formula & symmetry & system & expt. & method & remark & volume [Å³/atom] \\
\hline
orthorhombic KLiSeO₄ & Imm2, No. 44 & ordered F4̄3m structure & - & DFT-r2SCAN & - & 18 \\
(NO2)RuF6 & Cmmm & - & - & r²SCAN+rVV10 & - & 12 \\
B33 HfNi & Cmcm, No. 63 & - & - & DFT-r2SCAN & - & 16 \\
GaTlBi2 & Ama2 & - & - & PET-OMAD-S (machine-learned potential) & - & 36 \\
hexagonal Y₃CBi & P6₃/mmc, No. 194 & - & - & r²SCAN+SOC & - & 24 \\
trigonal Na₆OS₂ & P3̄m1, No. 164 & - & - & DFT-HSE06 & - & 18 \\
W0.119Mo0.881S2 & P63/mmc & random alloy & - & r²SCAN+rVV10 & - & 18 \\
cubic Ti₆AuIn & Pm3̄, No. 200 & - & - & DFT-r2SCAN & - & 17 \\
orthorhombic Fe₁₅Ge & Cmmm, No. 65 & - & - & DFT-r2SCAN & - & 12 \\
N-melilite (Y₂Si₃O₃N₄) & - & - & - & DFT-HSE06 & - & 12 \\
BaIn2Sb2 & P63/mmc & - & - & r²SCAN+rVV10 & - & 35 \\
Pt2Ag5 & C2/m & - & - & DFT-r2SCAN & - & 17 \\
orthorhombic Cu₂SnS₃ & Fdd2, No. 43 & - & Cu2SnS3 (Cc): volume 20.11 Å³/atom (diffraction) & DFT-r2SCAN & - & 20 \\
orthorhombic Tl₃Se₂S & Immm, No. 71 & - & - & r²SCAN+rVV10 & - & 26 \\
rhombohedral Zr₂In₂N & R3̄m, No. 166 & - & - & r²SCAN+D3(BJ)-ATM & - & 19 \\
GaAlBN3 & P21 & - & - & DFT-r2SCAN & - & 10 \\
rhombohedral Ti₃Mo₂ & R3̄m, No. 166 & under biaxial strain of -1% in the (0001) plane & - & DFT-r2SCAN & - & 16 \\
monoclinic Y₄AsSb₂Se & P2/m, No. 10 & - & - & DFT-r2SCAN & - & 27 \\
In2BiSb & P21/m & +1.5% biaxial strain in the (100) plane & - & DFT-r2SCAN & doubtful: it relaxed to a cell whose proportions differ from the given one's by over 8% & 31 \\
triclinic Ca₄TiN₄ & P1̄, No. 2 & - & volume 15.77 Å³/atom (diffraction) & DFT-r2SCAN & - & 16 \\
IrMoO6 & P21/c & - & - & DFT-r2SCAN & - & 13 \\
orthorhombic Pt₂PdSi & Cmcm, No. 63 & - & - & DFT-r2SCAN & - & 15 \\
DyGaAl & P63/mmc & - & - & DFT-r2SCAN & - & 20 \\
tetragonal TaNi & P4/nmm, No. 129 & under biaxial strain of +1.5% in the (001) plane & - & DFT (LDA) & - & 14 \\